Computed values

According to HSE06, LaGdO2Cl2 (P4mm) has a theoretical band gap of 5.81 eV.

At the r2SCAN level, zinc sulfide (P3m1) shows a specific heat at constant volume at 298 K of 0.461 kJ/(kg K).

At the HSE06 level, CdCu2S4Si (Pc) shows a ΔEf of -0.66 eV atom⁻¹.

According to r2SCAN, the Mo-Pt-Zn compound MoPt5Zn4 (P4/mmm) has a plasma frequency ωp of 5.67 eV, a root-mean-square Fermi velocity of 7.55 ×10⁵ m/s, a resistivity–mean free path product (ρλ) of 12.5 ×10⁻¹⁶ Ω m², a plasma frequency along the direction where it is lowest of 4.76 eV, a maximum plasma energy ħω_p of 6.08 eV and a ρλ along the most favorable axis of 11.0 ×10⁻¹⁶ Ω m².

According to r2SCAN+U+rVV10, TlSn2VCl8 (P-1) has a net magnetic moment μ of 0.17 μB/atom.

At the SOGGA level, SrSn2NiF8 (P2/m) shows a net magnetic moment μ of 0.17 μB/atom.

According to r2SCAN, Ca3Al2N4 (calcium aluminum nitride) (Pnnm) has a K0 of 113 GPa.

According to r2SCAN, the V-Mn-Ni compound VMnNi4 (C2/m) (remark: metallic, and in good metals electrons carry most of the heat) has a Pugh ratio (K/G) of 2.07, a longitudinal sound velocity of 5.96 km/s, a transverse wave speed cT of 3.23 km/s, a mean acoustic wave velocity of 3.60 km/s, a Debye temperature (ΘD) of 479 K and a minimum phonon thermal conductivity of 1.4 W/mK.

At the r2SCAN level, YAsS (Pnma) shows a ΔEf of -1.70 eV atom⁻¹.

According to r2SCAN, Na2SnF6 (P42/mnm) has a Sn–F nearest-neighbor distance of 1.98 Å and a Na–F nearest-neighbor distance of 2.24 Å.

According to MACE-MPA-0 (machine-learned potential), MgCd4Zn3S8 (magnesium cadmium zinc sulfide) (P3m1) (uniaxial strain ε = +1.6% along [0001]) has a volume of 23.7 Å³ per atom.

According to r2SCAN, wadeite-type K2O9Si3Ti (remark: without LO-TO splitting) has a highest phonon wavenumber at q = 0 (without LO–TO splitting) of 1166 cm⁻¹.

At the PBEsol+DMFT at 600 K with a fixed double counting level, Ru3Si (ruthenium silicide) (P4/mmm) shows a magnetic-ion character at the poorer band edge in DMFT, set to 0 if gapless or if a wide band determines the gap of 0.00 %.

At the r2SCAN+rVV10 level, GaSeTe2Y4 (P2/m) shows an average net Bader charge per Y atom of 1.67 e, an average net Bader charge per Ga atom of -2.19 e, an average net Bader charge per Te atom of -1.46 e and an average net Bader charge per Se atom of -1.59 e.

According to r2SCAN, HfAl2Si (hafnium aluminum silicide) (I4/mmm) has a density of states within about 0.2 eV of the Fermi energy of 0.348 states/eV per atom, an average Fermi velocity of 6.375 10⁵ m/s, a ħω_p (directional average) of 5.255 eV, a Drude plasma frequency for light polarized in the basal plane of 4.978 eV, an ωp ∥ c of 5.768 eV and a direction-averaged resistivity scaling figure of merit (ρ0λ) of 12.85 10⁻¹⁶ Ω m².

According to r2SCAN, Ni5P2 (Ibam) has a CIELAB lightness L* of 79, an a* coordinate in CIELAB color space of -1, a color parameter b* of 9 and a chroma in the CIE L*a*b* colour space of 9.

At the MACE-MPA-0 (machine-learned potential) level, the Ca-Sc-Li-Ga compound CaScLi2Ga2 (P-3m1) shows a volume of 21.0 Å³ per atom.

According to PET-OMat-S (machine-learned potential), Fe2PdAlC (iron palladium aluminum carbide) (P4/mmm) has a Hill shear modulus of 68.95 GPa, a Young's modulus (Voigt–Reuss–Hill average) of 181.9 GPa, a C11 of 337.6 GPa, a C12 of 130.5 GPa, a C13 of 67.64 GPa and a C33 of 311.4 GPa.

According to r2SCAN, the Co-Al compound Co2Al5 (P63/mmc) (at T = 600 K) (remark: metallic, and in good metals electrons carry most of the heat; the lattice part leaves out scattering by electrons, so may be too high) has a phonon thermal conductivity along the a axis of 3.5 W/mK, a κ_lat (b axis) of 3.5 W/mK and a c-axis lattice thermal conductivity of 4.3 W/mK.

At the HSE06 level, Ba2OTe (P4/nmm) shows a theoretical direct gap Eg^dir of 1.78 eV and a theoretical band gap with SOC of 1.62 eV. Experiment gives it an optical gap of 2.93 eV (for light polarised perpendicular to c, at an unstated temperature, by optical absorption, on a thin flake of a single crystal).

At the r2SCAN+U level, the (10-10) surface of RbW3Cl9 (rubidium tungsten chloride) (P-3) (terminated by 2 Cl, with Cl beneath) shows an average surface formation energy of 0.079 J/m2 and an azimuthally averaged mean surface stress (tensile > 0) of 0.1 N/m.

At the HSE06 with spin–orbit coupling level, the Cd0.875Zn0.125Se/MgSe heterojunction, pseudomorphic on Cd0.875Zn0.125Se(001) shows a conduction-band edge of MgSe above that of Cd0.875Zn0.125Se of 1.20 eV, a valence-band edge of Cd0.875Zn0.125Se above that of MgSe of 0.764 eV, a theoretical energy gap of Cd0.875Zn0.125Se of 1.45 eV and a theoretical energy gap of MgSe of 3.42 eV.

According to HSE06, a neutral oxygen monovacancy (site 1 of 5) in O10Te2V2Zn (P-1) (30-atom supercell) (remark: doubtful) has a theoretical widest DOS gap near the Fermi level EF of 2.123 eV.

At the r2SCAN+rVV10 level, the (01-15) surface of BaCaIN (R-3m) (remark: may be polar) shows a surface formation energy of 0.47 J/m2.